Q: What unit cell volume has been measured for Ba10(VO4)6Cl2 (apatite, P63/m, Z = 1)?
A: 747 Å³.

Task: give the experimental result for C9H8BF4N2 (P-1, Z = 2, 180 K, diffraction).
Answer: unit cell volume 485 Å³